Calculated properties

Calculations on TiC(100) (Fm-3m) deposited on ZnRh2O4(100) (Fd-3m) with r2SCAN+rVV10 (remark: this method failed a lab check: work of separation) yield an interface separation energy of 2.28 J/m^2.

Calculations on SnCdBeSiP4 (I-4, tetragonal) with PBEsol yield a lowest zone-center optical phonon frequency (negative if imaginary) of 91.07 cm⁻¹, a mean electronic dielectric constant ε∞ of 11.37 and a n∞ (orientational average) of 3.371.

With r2SCAN, we obtain for a silicon–oxygen defect pair (Si_Hf–O_i) in ferroelectric orthorhombic hafnia (remark: some electrons of Si_Hf–O_i(-4) may be the host's own) an E_bind (energy cost of separating the pair) for Si_Hf (q = -2) + O_i (q = -2) -> (Si_Hf–O_i) (q = -4) of 0.30 eV.

With Boltzmann equation in r2SCAN, we obtain for CdMgAg4Ge2Te8 (P-4, tetragonal) (temperature: 300) an average lattice thermal conductivity at room temperature from the Boltzmann transport equation with r2SCAN of 0.96 W m⁻¹ K⁻¹, a 300 K lattice thermal conductivity (LTC) in the lowest-κ direction from r2SCAN Boltzmann transport calculations of 0.91 W m⁻¹ K⁻¹, a ratio of maximum to minimum directional lattice thermal conductivity at room temperature from the Boltzmann transport equation with the r2SCAN functional of 1.09 and a mean relative phonon linewidth at room temperature (BTE, r2SCAN) of 4.51 %.

Calculations on Ac2Au3Al4Ge (P-4m2) with r2SCAN yield a bulk resistivity times mean free path along the axis where the product is largest of 33.1 ×10⁻¹⁶ Ω m².

Calculations on Sn3CuBa (I4mm, tetragonal) with PET-OMat-S (machine-learned potential) yield a lowest zone-center optical phonon frequency (negative if imaginary) of 60.66 cm⁻¹.

With r2SCAN, we obtain for Al16Os7Zr6 (Fm-3m, cubic) a CIELAB lightness L* of 78, a CIELAB a* of -4, a b* coordinate in CIELAB colour space of 6 and a chroma C* of 7.

Calculations on AgLaSrTe2Se (Cmcm, orthorhombic) with r2SCAN+rVV10 shifted to the HSE06 gap yield a refractive index along the a axis at 589 nm of 3.24, a refractive index along the b axis at 589 nm of 3.35 and a refractive index along the c axis at 589 nm of 3.07.

With HSE06+SOC, we obtain for p-type carriers in AgYSe2 (P-42_1m, tetragonal) a peak τ-scaled power factor σS²/τ at room temperature of 6.1 ×10¹⁰ W/(m K² s), a peak τ-scaled power factor σS²/τ at 600 K of 23 ×10¹⁰ W/(m K² s) and a peak τ-scaled power factor σS²/τ at 900 K of 44 ×10¹⁰ W/(m K² s).

With r2SCAN+U, we obtain for Nb2WO6 (P42/mnm) a shortest Nb–O distance of 2.01 Å and a shortest W–O distance of 2.05 Å.

Calculations on Be2PtBr8 (C2/m) with HSE06 yield a calculated energy gap of 2.26 eV.

Calculations on BiLi3O4 (I-43m, cubic) with DD-RSH-CAM yield a calculated lowest direct bandgap of 4.159 eV and a median optical transition energy of 10.52 eV.

With r2SCAN+U, we obtain for a TaFeSr2O6(10-1) slab (P2_1/c, monoclinic) (half a plane of O termination above half a plane of O and O) a Δz of surface O (positive away from the slab center) of -0.16 Å.

With RS-DDH, we obtain for BiCaAsO6 (P312, trigonal) (+1% isotropic strain within the (11-20) plane) a calculated lowest direct bandgap of 4.110 eV.

With r2SCAN, we obtain for rhodium phosphate (RhPO4) (Imma, orthorhombic) a net spin moment of 0.00 Bohr magnetons per atom.

With r2SCAN with HSE06 band edges, we obtain for silicon incorporated on the gallium sublattice (SiGa) in TaGaSrO5 (C2/c, monoclinic) (remark: further charges may be stable) a (+1/0) donor level above the valence band of 4.79 eV and a donor ionization energy (+1/0) of 0.44 eV.

With r2SCAN, we obtain for Y2CuIn8 (P4/mmm) a V/N of 23.6 Å^3/atom.

Calculations on MnWZr (Imma, orthorhombic) with r2SCAN yield a single-crystal elastic constant C44 of 62.7 GPa, a single-crystal elastic constant C55 of 77.3 GPa and a single-crystal elastic constant C66 of 71.3 GPa.

Calculations on amorphous C55Si33N12 at 2.682 g/cm³ with r2SCAN+rVV10 (remark: a learned potential made the glass; this method failed its lab check; its conductivities tend to be low) yield a kAF (T = 600 K) of 1.47 W m⁻¹ K⁻¹.

As measured, BN (F-43m) has an electronic permittivity of 4.5. With r2SCAN+rVV10 and r2SCAN, we obtain for boron nitride (BN) (P-6m2, hexagonal) a frequency of the strongest Raman-active phonon of 1371 cm⁻¹, a percentage of the total Raman spectral area in the strongest line of 81, a Raman efficiency dS/dΩ of the most intense line of 200 ×10⁻⁹ per cm per sr, a Raman scattering efficiency dS/dΩ summed over all modes of 250 ×10⁻⁹ per cm per sr and an average ion-clamped dielectric constant of 3.89.

Calculations on an Al5InSr3Ba2(10-11) slab (P-6m2, hexagonal) (Al termination above Sr) with r2SCAN yield a work function φ of 2.70 eV.

Calculations on SiSeS (Pm, monoclinic) with r2SCAN+D3(BJ) yield an energy relative to the Pbcm ordering with 33% unlike pairs of 2.658 meV atom⁻¹.

With r2SCAN, we obtain for a Ni8N(110) slab (Fm-3m, cubic) (half a plane of Ni termination above Ni4N) a mean of the two principal surface stresses (tension positive) of 2.3 N/m.

With HSE06, we obtain for SbBO4 (I4_1/amd, tetragonal) a calculated minimum direct energy gap of 3.56 eV, a calculated band gap with SOC of 3.53 eV and a calculated direct band gap with SOC of 3.57 eV.

With r2SCAN+rVV10, we obtain for BiFe2SbO8 (Immm, orthorhombic) (+2.4% uniaxial strain parallel to [100]) a calculated energy gap of 0.38 eV.

With r2SCAN, we obtain for HfZr4Zn (P4/mmm) a K0 of 93 GPa.

Calculations on Cd3Se2Te (Fdd2, orthorhombic) with HSE06 yield an a-axis lattice constant of 8.888 Å, a lattice parameter b of 26.66 Å, a c of 12.55 Å, a D_calc of 5.563 g/cm3, a ⟨dNN⟩ of 2.690 Å and a min. internuclear distance of 2.657 Å.

With TM, we obtain for CuPtIr3 (R3m, rhombohedral) (pressure: 2.5 GPa) a density of electronic states g(E) within roughly 0.2 eV on either side of the Fermi level of 1.116 states/eV per atom.

Calculations on Ir2NiCo (C2/m, monoclinic) with r2SCAN yield a Re(ε) at 633 nm of -16 and an absorptive part ε2 of the complex permittivity for 633 nm light of 27.

With r2SCAN, we obtain for In3Mg13 (P-6m2, hexagonal) a modulus of rigidity (G) of 17 GPa and a Young's modulus E of 46 GPa.

Calculations on AgMg2GaO4 (I-42m) with SevenNet-0 (machine-learned potential) yield a lowest zone-center optical phonon frequency (negative if imaginary) of 72.00 cm⁻¹.

With HSE06+SOC, we obtain for p-type carriers in TaAgTeO6 (P-31c, trigonal) a peak τ-scaled power factor σS²/τ at room temperature of 17 ×10¹⁰ W/(m K² s), a peak τ-scaled power factor σS²/τ at 600 K of 27 ×10¹⁰ W/(m K² s) and a peak τ-scaled power factor σS²/τ at 900 K of 29 ×10¹⁰ W/(m K² s).